r²SCAN+rVV10 predicts that a nanosheet of WSeTe (biaxial strain ε∥ = -2.4%) has an EA of 3.49 eV.
HSE06@PBE gives a sheet of Mo2S3Se (+0.5% biaxial strain in its plane) (remark: doubtful) an EA of 3.88 eV.
LDA predicts that a nanosheet of ordered GeTe0.625Se0.375 has an EA of 3.55 eV.
LDA predicts that a nanosheet of MoSTe (180°-twisted bilayer, S-on-Mo stacking) (remark: doubtful) has an EA of 3.54 eV.
As measured, SiO2 (amorphous) has a surface electron affinity of 0.9 eV (298 K). PBE+D3(BJ) predicts that the (110) surface of orthorhombic tridymite (SiO2) in C2221 (4.4 Å film) has a surface EA of 3.01 eV.
As measured, CaSe (Fm-3m) has a surface electron affinity of 2.32 eV (temperature dependence of conductivity and thermionic emission). PBE gives the (001) rock-salt calcium monoselenide surface in Fm-3m (17.9 Å thick film) a surface EA of 2.64 eV.
LDA predicts that a nanosheet of 1T-hafnium(IV) selenide (2-layer) has a surface EA of 5.32 eV.
PBE0@PBE predicts that a sheet of CdCl2 in R-3m (3 layers) has a surface EA of 3.62 eV.
BLYP gives the (110) half-Heusler PdScSb surface in F-43m (4.4 Å thick film) a surface EA of 3.25 eV.
LDA gives a nanosheet of GaInSSe in P63mc (2-layer) (remark: doubtful) a surface EA of 4.16 eV.
PBE+D3 gives the (0001) GaInO3 surface in R-3 (4.7 Å thick film) a surface EA of 3.94 eV.
RPBE gives a sheet of Ge2SSe3 an EA of 5.51 eV.